Pt5NiSi3 (Amm2) by PET-OMat-S (machine-learned potential) => lowest optical phonon at the zone centre (negative if imaginary) 45.39 cm⁻¹
tetragonal AgAuZnSiTe4 (I-4) by HSE => volume 29.8 Å³ per atom
hexagonal molybdenum nitride (MoN) (P63/mmc), under biaxial strain of -1.2% in the (11-20) plane by GGA-PBEsol => volume 9.7 Å³ per atom [expt.: unstrained MoN (P63mc): volume 10.01 Å³/atom (diffraction)]
cubic MoFe3 intermetallic (Pm-3m) by r2SCAN+SOC (remark: doubtful) => calculated band gap 0.00 eV
orthorhombic La2In2Sn intermetallic (Cmcm) by r²SCAN => net spin moment (with spin-orbit coupling) 0.37 μB per formula unit
tetragonal Sc5AuIn4 intermetallic (P4/mmm) by r²SCAN => nearest neighbours (Sc–Au) 2.90 Å, nearest neighbours (Sc–In) 3.13 Å
Ba5Ir2O10 (C2221) by r²SCAN => energy above hull 0.0 meV/atom, cohesive energy 5.30 eV/atom, density 7.37 g/cm³, formation energy with spin-orbit coupling -2.207 eV/atom
Ti3PO2 (P-3m1) by r²SCAN => states at the Fermi level 0.49 per eV per atom
tetragonal iron tantalum niobium oxide (FeTaNbO6) (P42nm) by r2SCAN+U shifted to the HSE06 gap => calculated onset above band gap 0.43 eV, onset of direct absorption at 10 per μm 3.63 eV, direct absorption at 589 nm 0.00 per μm, efficiency of an ideal solar cell 0.5 μm thick by direct absorption 10.6 %
tetragonal CdSiP2 (I-42d), silicon on the phosphorus site (Si_P), growth conditions most conducive to defect formation by r2SCAN with HSE06 band edges => formation energy with Fermi level in mid gap 1.13 eV
hexagonal TaB2 by HSE (remark: doubtful: it includes the strain energy of another functional's geometry) => energy of formation -0.72 eV per atom [expt.: formation enthalpy -0.7227 eV/atom (hexagonal, 298 K)]
orthorhombic tantalum sulfide (TaS3) (Cmcm) by HSE06+D3(BJ) => volume 17.2 Å³ per atom [expt.: TaS3 (P21/m): volume 18.56 Å³/atom (diffraction)]
AgGaGeO4 (I-4) by r²SCAN => energy of formation -1.52 eV per atom
orthorhombic scandium niobium boride (ScNbB3) (Cmcm), (001) surface plane, d_slab = 10.9 Å by optPBE-vdW => density of states within about 0.2 eV of the Fermi level 0.419 states/eV per atom
trigonal InBAl6N8 (P3m1) by r2SCAN+SOC => hole mass (harmonic mean over directions) 0.799 m_e
trigonal Ba3MnSb2O6 (P-3m1) by HSE => calculated band gap 0.00 eV